Simulation summary

Formula  Symmetry  System  experimental value  Method  Remark  Result
ordered Ga1.5Al0.5O3  P-1  Mg at the Al position, in the growth limit that most favours this defect  -  r²SCAN with HSE06 band edges  further charges may be stable  E_f(q = 0, EF = E_VBM) 1.99 eV; E_f(q = -1, EF = E_VBM) 3.27 eV
Ga2SbSe  P4/mmm  -  -  MACE-MPA-0 (machine-learned potential)  -  softest optical mode frequency at q = 0 (negative if unstable) -84.33 1/cm
Lu7Pd2Te2  Imm2  -  -  r²SCAN  -  ratio of absorption cross-section to particle volume for a small sphere suspended in water at wavelengths of 400 to 700 nm 22 μm²/μm³; ratio of absorption cross-section to particle volume for a small sphere suspended in water at wavelengths of 700 to 1350 nm 6.5 μm²/μm³
Tl3Cd2MnCl9  P-3m1  -  -  r²SCAN+U+rVV10  -  Curie-Weiss temperature θCW -29 K
KGa2(N3)N2  Cmc21  -  -  HSE06, on the structure from r²SCAN  -  electronic contribution to the relative permittivity at the HSE06 level 3.64
ordered Mg0.8Cd0.2Te  P3m1  -  -  r²SCAN+rVV10  -  energy above hull (E_hull) 1 meV per atom; cohesive energy (E_coh) 3.04 eV per atom; ρ_calc 4.18 g cm⁻³; ΔEf with SOC -0.916 eV per atom
ferruccite (NaBF4)  Cmcm  electrons  -  HSE06 with spin–orbit coupling  -  Seebeck coefficient at 600 K and a carrier concentration of 1e+18 cm⁻³ -524 μV/K; Seebeck coefficient at 600 K and a carrier concentration of 1e+19 cm⁻³ -327 μV/K; Seebeck coefficient at 600 K and a carrier concentration of 1e+20 cm⁻³ -146 μV/K
monoclinic Ga2O3  -  N at the O position neighboring Ge at the Ga position  -  HSE06  the host may rearrange around Ge_Ga–N_O(+3)  Eb for Ge_Ga^{•} + N_O^{••} → (Ge_Ga–N_O)^{•••} (> 0 is attractive) -0.89 eV
LiGaMn2O6  R3  (0001)-layered antiferromagnetic order  -  WC  -  maximum site-projected spin moment 2.494 Bohr magnetons
CrB-type WB  -  uniaxial strain ε = +1.2% along [010]  unstrained WB (Cmcm): band gap 0 eV (a metal, no gap)  HSE06  -  theoretical band gap 0.00 eV
BaCu4O5  C2/m  -  -  r²SCAN  -  magnetization M 0.00 μB/atom
YMnCoSi2  P4/nmm  (001) face  -  r²SCAN  -  γ_surf 1.85 J m-2
Rb3TaSeTe3  Cmc21  Cm-type order, 40% pairs of dissimilar atoms  -  r²SCAN  doubtful: the cells may differ in a second way, such as a distortion that only some of them made, so their differences needn't come from the stated change  energy relative to the R3m ordering -0.002 meV per atom
cubic K3Sb  Fm-3m  Sr on K's site, site 8c at 0.25 0.25 0.25  -  HSE06  -  (+1/0) charge transition level above the VBM 1.46 eV; (+1/0) charge transition level below the CBM 0.01 eV
C18H20N4O8  P-1  -  -  r²SCAN+rVV10  -  B/G 2.23; longitudinal wave speed cL 3.79 km/s; transverse elastic wave velocity vt 2.01 km/s; average acoustic velocity 2.25 km/s; ΘD 323 K; minimum lattice thermal conductivity 1.0 W/(m K)
SrPt5Si3  Cmcm  -  -  r²SCAN  -  formation enthalpy -0.89 eV per atom